Reported measurements

| formula | unit cell volume, measured |
|---|---|
| Cs3Ta5O14 (Pbam, 88 atoms per cell, 295 K, diffraction) | 1440 Å³, or 16.36 Å³ per atom |
| Zn2TiO4 (P4122, 28 atoms per cell, powder) | 302.6 Å³, or 10.81 Å³ per atom |